Calculated properties

non-crystalline AlN (atomic ratio Al:N = 50:50), substitutional Cl impurity at the N site, site-averaged, E$_{F}$ − E$_{VBM}$ = 0, reservoirs: Cl$_{2}$ molecules and N$_{2}$ molecules
functional: DFT (r2SCAN)
remark: the same calculation in HSE06 failed its lab check in oxides; a learned potential made the glass
formation energy in charge state +2: -0.04 eV
formation energy in charge state +1: 1.72 eV
formation energy in charge state 0: 3.45 eV

Y4AsTe2S (P2/m)
functional: r2SCAN+rVV10
remark: metallic, and in good metals electrons carry most of the heat
K/G: 1.63
longitudinal speed of sound: 4.93 km/s
transverse speed of sound: 2.86 km/s
Debye-averaged speed of sound: 3.18 km/s
Θ$_{D}$: 320 K
minimum phonon thermal conductivity: 0.68 W/m-K

BiCaO$_{6}$SrY (P$\bar{1}$), electron carriers
functional: HSE06 + spin-orbit coupling
maximum power factor per unit relaxation time (PF/τ) for Seebeck magnitudes ≥ 100 μV/K at 300 K: 7.3 ×10¹⁰ W/(m K² s)

BaMn$_{3}$O$_{38}$Ti$_{18}$ (P$\bar{1}$)
functional: r2SCAN+U
Ba 5p orbital occupancy per atom: 5.9
Ba 5p-band center vs. VBM (occupied states): -12.72 eV
Mn 3d orbital occupancy per atom: 5.1
Mn 3d-band center vs. VBM (occupied states): -3.91 eV
Ti 3d orbital occupancy per atom: 1.9
Ti 3d-band center vs. VBM (occupied states): -5.59 eV

Mg$_{2}$Ni$_{3}$Pt (Cmcm), neutral Mg vacancy
functional: DFT (r2SCAN)
ΔM$_{tot}$ per vacancy: 0.78 μ_B

non-crystalline GaSnO$_{x}$ (Ga:Sn = 50:50)
functional: r2SCAN+rVV10
remark: a learned potential made the glass
volumetric mass density: 6.061 g/cm^3
E-modulus: 132.899 GPa
cation coordination number (mean): 5.343
avg. bond length: 1.997 Å
ΔE$_{f}$: -1.855 eV/atom

AlB2 (P6/mmm), dilute Mg solute on Al's site
functional: DFT (r2SCAN)
remark: with a chemical potential of 0.0 eV for the replaced atom
enthalpy of dissolution of the solute from its elemental form: -0.93 eV

CuY$_{2}$ (C2/m)
functional: DFT (r2SCAN)
shortest Cu–Cu distance: 2.67 Å
distance between the nearest yttrium and copper atoms: 2.86 Å

CePdSe$_{3}$Tl (P2$_{1}$/m)
functional: r2SCAN+rVV10
Fermi-level DOS projected onto Tl 6s orbitals (per eV per Tl atom): 0.021
Fermi-level DOS projected onto Tl 6p orbitals (per eV per Tl atom): 0.025
Fermi-level DOS projected onto Ce 5d orbitals (per eV per Ce atom): 0.060
Fermi-level DOS projected onto Ce 4f orbitals (per eV per Ce atom): 0.45
Fermi-level DOS projected onto Pd 4d orbitals (per eV per Pd atom): 0.47
Fermi-level DOS projected onto Se 4p orbitals (per eV per Se atom): 0.18

CaLa2Ni9 (R3m)
functional: DFT (r2SCAN)
Fermi-level DOS projected onto Ca 3d orbitals (per eV per Ca atom): 0.15
Fermi-level DOS projected onto La 5d orbitals (per eV per La atom): 0.37
Fermi-level DOS projected onto La 4f orbitals (per eV per La atom): 0.043
Fermi-level DOS projected onto Ni 3d orbitals (per eV per Ni atom): 0.61

C$_{8}$F$_{8}$ (I4$_{1}$/a)
functional: r2SCAN+rVV10
m$_{h}$* (ab plane): 6.5 m_e

F$_{8}$Ge$_{2}$Mo (P$\bar{1}$)
functional: r2SCAN+U+rVV10
E$_{exf}$ per unit area: 16.9 meV/Å²
exfoliation energy E$_{exf}$: 51 meV per atom
single-layer ionization energy (IE): 6.83 eV
E$_{vac}$ − E$_{CBM}$ (monolayer): 4.74 eV

C10H14O2 (Cc)
functional: r2SCAN+rVV10 shifted to the HSE06 gap
direct optical absorption onset E$_{onset}$ at 1 μm⁻¹: 6.07 eV
calculated energy difference ΔE (absorption onset minus band gap): 0.06 eV
direct optical absorption onset E$_{onset}$ at 10 μm⁻¹: 6.13 eV
absorption coefficient at 589 nm from direct transitions: 0.00 per μm
ideal solar cell efficiency for a 0.5 μm thick absorber with direct absorption only: 0.0 %

As$_{3}$SbSi$_{2}$Zn$_{2}$ (C2)
functional: hybrid DFT (HSE06)
remark: doubtful: it includes the strain energy of another functional's geometry
E$_{form}$: -0.21 eV/atom

Co8Au (I4/mmm)
functional: DFT (r2SCAN)
imaginary part of the dielectric constant due to interband transitions at 0.5 eV: 91
imaginary part of the dielectric constant due to interband transitions at 0.75 eV: 52
imaginary part of the dielectric constant due to interband transitions at 1 eV: 39
imaginary part of the dielectric constant due to interband transitions at 1.25 eV: 36
imaginary part of the dielectric constant due to interband transitions at 1.5 eV: 25
imaginary part of the dielectric constant due to interband transitions at 2 eV: 21

Ta3W4N7 (P-6m2)
functional: DFT (r2SCAN)
average DOS within approximately ±0.4 eV of the Fermi level: 0.407 states/eV per atom

Ga$_{16}$PtSe$_{16}$Sr$_{7}$Te$_{16}$ (P2)
functional: HSEsol
volume: 29.0 Å3/atom

C$_{4}$MgY$_{3}$ (Immm)
functional: DFT (r2SCAN)
450 nm reflectance: 31 %
550 nm reflectance: 39 %
633 nm reflectance: 45 %
650 nm reflectance: 46 %

CaZn(AsO4)(OH) (P212121)
functional: DFT (r2SCAN)
average Bader volume of Ca: 12.0 Å³
average Bader volume of Zn: 8.7 Å³
average Bader volume of H: 1.5 Å³
average Bader volume of As: 7.7 Å³
average Bader volume of O: 14.1 Å³

Cu$_{2}$GeMnS$_{2}$Te$_{2}$ (C2)
functional: DFT (r2SCAN)
elastic stiffness constant C$_{46}$: 0.5 GPa

Ag$_{2}$AtPo (P$\bar{1}$)
functional: r2SCAN+rVV10
calculated band-gap energy: 0.00 eV

Ba$_{6}$Ge$_{2}$NO (Fm$\bar{3}$m)
functional: r2SCAN+rVV10
electric field gradient V$_{zz}$ at N: 0.00 ×10²¹ V/m²

CoNi$_{2}$PdSc$_{4}$ (R$\bar{3}$m)
functional: DFT (r2SCAN)
magnetic moment per atom: 0.00 μB/atom

AuCa$_{2}$Pt$_{2}$ (C2/c)
functional: DFT (r2SCAN)
plasma energy: 3.40 eV
Fermi-surface rms average of v$_{F}$: 6.03 ×10⁵ m/s
resistivity–mean free path product (ρλ): 26.9 ×10⁻¹⁶ Ω m²
lowest plasma frequency ω$_{p}$: 2.94 eV
maximum plasma frequency: 3.83 eV
best-axis ρλ: 22.0 ×10⁻¹⁶ Ω m²

AlSb, Al self-interstitial
functional: r2SCAN+rVV10 with HSE06 band edges
unpaired-electron count n$_{unp}$ at a net charge of +1: 0.00
unpaired-electron count n$_{unp}$ at a net charge of 0: 1

C$_{12}$H$_{12}$Cu$_{3}$N$_{8}$ (P$\bar{1}$)
functional: r2SCAN+rVV10 shifted to the HSE06 gap
RI (long-wavelength limit): 1.81
electronic dielectric constant: 3.28
n at 589 nm: 1.85
optical birefringence (λ → ∞): 0.191
Δn(589 nm): 0.205
Abbe's number: 29

Cu$_{2}$SbSe$_{3}$ (C2/m)
functional: r2SCAN+rVV10
unscreened plasma energy of the conduction electrons: 2.09 eV
lowest unscreened intraband plasma energy over electric-field directions: 1.47 eV
lowest plasmon energy: 17.44 eV
percentage of solar radiation absorbed by an opaque slab: 63 %
T$_{vis}$ of a 10 nm film: 39 %
bandwidth of hyperbolic dispersion: 0.05 eV

HgO$_{8}$Te$_{2}$U (C2/m)
functional: r2SCAN+rVV10 shifted to the HSE06 gap
direct optical absorption onset E$_{onset}$ at 1 μm⁻¹: 4.39 eV
calculated energy difference ΔE (absorption onset minus band gap): 0.53 eV
direct optical absorption onset E$_{onset}$ at 10 μm⁻¹: 4.80 eV
absorption coefficient at 589 nm from direct transitions: 0.00 per μm
ideal solar cell efficiency for a 0.5 μm thick absorber with direct absorption only: 0.0 %

SSeZr (P3m1)
functional: HSEsol
calculated band-gap energy: 1.20 eV
experimental value: SSeZr (alloy, P-3m1): band gap 1.32 eV (optical absorption)

Mn2Fe3Ga3 (Pmmm)
functional: r2SCAN + spin-orbit coupling
magnetization due to electron spin: 1.52 T

Hg$_{3}$Se$_{4}$Te$_{2}$Zn$_{3}$ (Cm)
functional: r2SCANh
volume: 27.8 Å3/atom

CrO$_{6}$SbTi (P4$_{2}$nm)
functional: r2SCAN+U shifted to the HSE06 gap
ordinary refractive index at 589 nm: 2.19
real part of the refractive index for E ∥ c at 589 nm: 2.34